- Ge7Si3 (No. 160): MACE-MPA-0 (machine-learned potential) bulk modulus 76 GPa
- HfZrCu (No. 123): GGA-PBEsol bulk modulus 125 GPa
- Ba3Sc2O5Se (P4/mmm): r²SCAN bulk modulus 85 GPa
- Ca2Ag5F12 (No. 2): r²SCAN bulk modulus 40 GPa
- KNiO2 (No. 12): r²SCAN bulk modulus 42 GPa
- CrB (chromium monoboride) (No. 62): r²SCAN bulk modulus 203 GPa; vs experiment: CrB (Cmcm): bulk modulus 269 GPa (powder, X-ray diffraction under hydrostatic compression)
- TiFeRuGa (I-4m2): r²SCAN bulk modulus 178 GPa
- Ti2WRh (P4/mmm): r²SCAN bulk modulus 207 GPa
- CoAuIn (No. 74): r²SCAN bulk modulus 123 GPa
- MgAl2GeN4 (No. 82): GGA-PBEsol bulk modulus 181 GPa
- CsMnP4O12 (No. 4): r2SCAN+U bulk modulus 36 GPa
- ScIr3Si7 (No. 167): r²SCAN bulk modulus 195 GPa